DFT results

Crystal  Space group  System  Theory  Remark  Result  experiment
InAgY2  P4/mmm  -  r²SCAN  -  EFG tensor eigenvalue V_zz for Y -0.47 ×10²¹ V/m²; quadrupole asymmetry parameter for yttrium 0.00; EFG tensor eigenvalue V_zz for Ag 3.46 ×10²¹ V/m²; quadrupole asymmetry parameter for silver 0.00; EFG tensor eigenvalue V_zz for In -8.67 ×10²¹ V/m²; quadrupole asymmetry parameter for indium 0.00  -
YbO2H2Cl  Pnma  -  r²SCAN+rVV10 shifted to the HSE06 gap  -  refractive index in the long-wavelength limit 1.78; high-frequency dielectric constant ε_∞ 3.15; refractive index at 589 nm 1.80; double refraction at long wavelengths 0.035; birefringence Δn at 589 nm 0.036; reciprocal dispersive power 41  -
ordered Ba2.5Sr2.5In  C2/m  -  r²SCAN  -  Ba 5d projected DOS at the Fermi level (states/eV per Ba atom) 0.83; Sr 4d projected DOS at the Fermi level (states/eV per Sr atom) 0.62; In 5s projected DOS at the Fermi level (states/eV per In atom) 0.018; In 5p projected DOS at the Fermi level (states/eV per In atom) 0.99  -
Ca5GeSe6  C2/m  -  r²SCAN+rVV10 and r²SCAN  -  Frohlich coupling strength for holes 3.92; hole polaron stabilization energy 95 meV; m* (hole polaron) 4.2 m0; average LO phonon energy 23 meV  -
Co3Si  Fm-3m  -  r²SCAN  -  bulk modulus B 225 GPa  -
a-Si45N15H40 (at.%, ρ = 2.065 g/cm³)  -  -  r²SCAN+rVV10  a learned potential made the glass; this method failed its lab check; its conductivities tend to be low  thermal conductivity (Allen-Feldman, 100 K) 0.317 W m-1 K-1; thermal conductivity (Allen-Feldman, 150 K) 0.422 W m-1 K-1; thermal conductivity (Allen-Feldman, 200 K) 0.492 W m-1 K-1; thermal conductivity (Allen-Feldman, 250 K) 0.543 W m-1 K-1; thermal conductivity (Allen-Feldman, 400 K) 0.630 W m-1 K-1; thermal conductivity (Allen-Feldman, 500 K) 0.659 W m-1 K-1  -
BN  -  K migration by the interstitial mechanism, hexagonal, charge +1  r²SCAN  this method missed its lab check  E_m in the (0 0 1) plane 0.16 eV  -
SrSi7P10  P1  -  r²SCAN + SOC  The undoped crystal's own electrons and holes change the coefficient by 10 μV/K or more up to 10¹⁹ per cm³ at 900 K, and the second set's often at heavier doping and lower temperature too. Those values hang on the gap, and on giving electrons and holes the same relaxation time. r2SCAN usually makes a gap too narrow. HSE06 gives these bands a gap of 1.36 eV  electrical conductivity per relaxation time σ/τ of the undoped material at 600 K 0.00055 ×10¹⁸ per Ω m s; electrical conductivity per relaxation time σ/τ of the undoped material at 900 K 0.025 ×10¹⁸ per Ω m s  -
ZnRhTb  Pnma  dilute limit of Ca doping  r²SCAN  it replaces Tb; with a chemical potential of -1.43 eV for the replaced atom  solution energy relative to the elemental solute -0.54 eV  -
NpAc3Ca2N6  P-1  -  r²SCAN  -  theoretical E_gap 0.08 eV  -
BiSr2Ba2SbTe  P212121  light: sun, lifetime: 1, gap: HSE06, bands: semilocal  a photovoltaic cell's simulation (drift-diffusion, with HSE06's gap and AMSET on r²SCAN's bands)  -  open-circuit voltage (V_OC) in sunlight 0.77 V; short-circuit current density J_sc normalized to solar irradiance 273 mA/W; FF (solar illumination) 78 %  -
PdBi2 contact to ML SnO  -  -  r²SCAN+rVV10  -  unrelaxed work of separation W_sep 0.258 J m⁻²; out-of-plane spacing between the 2D layer and the electrode 3.74 Å; work function Φ of the contact 3.80 eV; vacuum level (VL) shift due to the added sheet -0.115 eV  -
chalcopyrite copper indium telluride  -  Mg-on-Cu substitution (Mg_Cu)  r²SCAN+rVV10 with HSE06 band edges  further charges may be stable  (+1/0) defect level above the top of the valence band 1.01 eV; (+1/0) defect level below the bottom of the conduction band 0.01 eV  -
CuRu4Ta3  Pmmm  +4.5% uniaxial strain along [001]  MACE-MPA-0 (machine-learned potential)  -  lowest zone-center optical phonon frequency (negative if imaginary) 71.68 1/cm  -
Cu2Pt2AsPS4  Cm  at 12 GPa  LDA  -  volume 15.3 Å³/atom  -
beryllium nitride (Be3N2)  P63/mmc  +2.4% biaxial strain in the (0001) plane  r²SCAN  -  volume 7.0 Å³/atom  unstrained Be3N2 (Ia-3): volume = 6.75 Å³/atom (diffraction)
Ti6GaSb  Amm2  -  r²SCAN  -  crystal density 5.82 g/cm^3  -
PdIrNi2  R-3m  -  r²SCAN  -  size of the Pd NMR quadrupolar coupling C_Q 72.9 MHz; maximum palladium nuclear quadrupole resonance (NQR) frequency 21.9 MHz  -
Zr2HfN  Immm  -  r²SCAN  -  imaginary dielectric function ε_2 (interband only) at 3 eV 12; imaginary dielectric function ε_2 (interband only) at 5 eV 6.5  -
GaCsS2-mC16  -  -  HSE06  -  theoretical E_g (direct) 4.44 eV  -
double perovskite IrCaSr2O6  -  -  r²SCAN  -  DOS effective mass m_d* of the conduction band 1.7 m0; conduction band effective density of states N_c at room temperature 5.7e+19 cm^-3; energy separation to the next conduction band of the same spin 0.31 eV; hole effective mass m_p* 3.5 m0; density-of-states mass m_d* for holes 4.2 m0; effective density of states at the valence band edge at room temperature 2.1e+20 cm^-3  -
PaO2HSe  P21/m  -  r²SCAN  -  volume 13.6 Å³/atom  -
MgSiAsP  I212121  Fe-on-Mg substitution (Fe_Mg), in the growth that favours it most  r²SCAN with HSE06 band edges  -  formation energy ΔE_f with the Fermi level at the center of the bandgap 1.12 eV  -
AgGaTeSe  Cc  Se on Te's site, in the growth that favours it most  r²SCAN+rVV10 with HSE06 band edges  -  defect formation energy ΔH_D,q (q = 0, E_F = E_V) 0.04 eV  -
Zn2Si2SbPAs2  C2  -  r²SCAN  -  harmonic average of the effective mass of holes over crystal directions 0.185 m0  -
BiAg6Mg  P-6m2  Au-on-Ag substitution (Au_Ag) (site 2 of 2), 1 in 18  r²SCAN+SOC  -  DOS within ~0.4 eV of E_F 0.316 states/eV per atom  -
SnHgAg2Te4  I-42m  -  r²SCAN+rVV10  -  volume 33.3 Å³/atom  -
nickel chromite (NiCr2O4)  Fd-3m  -  r²SCAN+rVV10  in the listed cell's axes, as a mean over any domains of the calculated Imma structure  single-crystal elastic constant C11 261 GPa; single-crystal elastic constant C12 172 GPa; single-crystal elastic constant C13 172 GPa; single-crystal elastic constant C33 261 GPa; single-crystal elastic constant C44 82.7 GPa; single-crystal elastic constant C66 82.7 GPa  C11 = 252 GPa (spinel), C12 = 140 GPa (spinel), C44 = 83.5 GPa (spinel)
WV2O8  Pmmn  -  HSE06  -  theoretical E_g (direct) 2.92 eV  -
PdMnTe4  C2/m  -  r²SCAN+rVV10  -  avg. Bader charge (Mn) 0.84 e; avg. Bader charge (Pd) -0.14 e; avg. Bader charge (Te) -0.18 e  -
Y2Zn3Sn  Pmm2  -  r²SCAN  -  volume 21.4 Å³/atom  -
Zn4Ni4La3  Immm  -  r²SCAN  -  elastic constant C11 94.6 GPa; elastic constant C12 73.6 GPa; elastic constant C13 63.4 GPa; elastic constant C22 112 GPa; elastic constant C23 55.2 GPa; elastic constant C33 129 GPa  -